DFT results

We ran DFT-r2SCAN on Au4Cs7At (Cm, monoclinic) and found that its calculated band gap with spin-orbit coupling is 0.00 eV.
We ran DFT-r2SCAN on Na5IrO6 (C2/m) and found that its calculated band gap with spin-orbit coupling is 0.00 eV.
We ran DFT-r2SCAN on Cu11Ba4Te8S2 (Pm, monoclinic) and found that its calculated band gap with spin-orbit coupling is 0.00 eV.
We ran DFT-r2SCAN on breithauptite (NiSb) and found that its calculated band gap with spin-orbit coupling is 0.00 eV.
We ran DFT-r2SCAN on the copper cobalt iridium sulfide CuCoIrS4 (Imma, orthorhombic) and found that its calculated band gap with spin-orbit coupling is 0.00 eV.
When ordered Ba0.25Sr0.75TiO3 (I4mm, tetragonal) is calculated with DFT-HSE06, the calculated band gap with spin-orbit coupling is 3.34 eV. As measured, Ba0.25Sr0.75TiO3 (alloy, Pm-3m) has a band gap of 3.4 eV (film, UV-vis spectrophotometry).
We ran DFT-r2SCAN on the Hf-Au compound Hf3Au2 (I4/mmm, tetragonal) and found that its calculated band gap with spin-orbit coupling is 0.00 eV.
We ran DFT-r2SCAN on the Pu-Ni compound PuNi3 (R-3m, rhombohedral) and found that its calculated band gap with spin-orbit coupling is 0.00 eV.
When Sc3Zr3TaN8 (R-3m) is calculated with DFT-HSE06, the calculated band gap with spin-orbit coupling is 0.00 eV.
When MgAg5Au4 (P-1) is calculated with DFT-r2SCAN, the calculated band gap with spin-orbit coupling is 0.00 eV.
We ran DFT-r2SCAN on LiCrUS4 (Imma) and found that its calculated band gap with spin-orbit coupling is 0.00 eV.
We ran DFT-r2SCAN on the Pt-Au-Zn compound Pt4AuZn10 (R-3m, rhombohedral) and found that its calculated band gap with spin-orbit coupling is 0.00 eV.
When the calcium bismuth gold selenide CaBiAuSe3 (P21/m, monoclinic) is calculated with DFT-HSE06, the calculated band gap with spin-orbit coupling is 0.00 eV.
When the hafnium telluride HfTe (P-6m2, hexagonal) is calculated with DFT-r2SCAN, the calculated band gap with spin-orbit coupling is 0.00 eV.
We ran DFT-r2SCAN on Y2PtSe (R-3m) and found that its calculated band gap with spin-orbit coupling is 0.00 eV.
When CoGaSn2Te (P4/mmm) is calculated with DFT-HSE06, the calculated band gap with spin-orbit coupling is 0.00 eV.
We ran DFT-r2SCAN on the Rh-Pt-Cu compound RhPt3Cu (P21/m, monoclinic) and found that its calculated band gap with spin-orbit coupling is 0.00 eV.
When DyPo (Fm-3m) is calculated with r²SCAN+rVV10 (remark: 4f levels left out), the calculated band gap with spin-orbit coupling is 0.00 eV.
We ran DFT-HSE06 on a random alloy of SrxCa1−xTa2O6 (x = 0.083) (Pnma, orthorhombic) and found that its calculated band gap with spin-orbit coupling is 5.10 eV and its calculated gap bowing is 0.04 eV.
We ran DFT-HSE06 on a random alloy of ZnGexSi1−xP2 (x = 0.125) (I-42d, tetragonal) and found that its calculated band gap with spin-orbit coupling is 1.99 eV and its calculated gap bowing is 0.04 eV.
We ran r²SCAN+rVV10 on Y3Bi2Se (P-3m1) and found that its calculated band gap with spin-orbit coupling is 0.00 eV.
When the Nb-Ir-In compound NbIrIn (P-62m, hexagonal) is calculated with DFT-r2SCAN, the calculated band gap with spin-orbit coupling is 0.00 eV.
We ran DFT-HSE06 on BaBiO3 (R-3) and found that its calculated band gap with spin-orbit coupling is 0.00 eV.
When the yttrium plutonium bromide YPuBr5 (P21/m, monoclinic) is calculated with r²SCAN+rVV10, the calculated band gap with spin-orbit coupling is 0.11 eV.
We ran DFT-r2SCAN on the Hf-Pd-Bi compound HfPd2Bi (P4/mmm, tetragonal) and found that its calculated band gap with spin-orbit coupling is 0.00 eV.
When the Mg-Pd-Bi compound MgPd9Bi2 (P4/mmm, tetragonal) is calculated with DFT-r2SCAN, the calculated band gap with spin-orbit coupling is 0.00 eV.
We ran DFT-HSE06 on YPm15Se8O48 (P1, triclinic) (remark: 4f levels left out) and found that its calculated band gap with spin-orbit coupling is 4.82 eV.
We ran DFT-r2SCAN on the Ba-Rh-Pt-Au compound Ba6RhPtAu (P-31c, trigonal) and found that its calculated band gap with spin-orbit coupling is 0.00 eV.
When FeAl8(AsO4)9 (C2) is calculated with r²SCAN+U, the calculated band gap with spin-orbit coupling is 3.60 eV.
We ran DFT-r2SCAN on the Ba-Rh-Hg compound Ba3Rh2Hg2 (C2/m, monoclinic) and found that its calculated band gap with spin-orbit coupling is 0.00 eV.
When MnIr3Ga2 (Cmmm) is calculated with DFT-r2SCAN, the calculated band gap with spin-orbit coupling is 0.00 eV.
We ran DFT-r2SCAN on the La-Ir-In compound La8IrIn2 (C2/m, monoclinic) and found that its calculated band gap with spin-orbit coupling is 0.00 eV.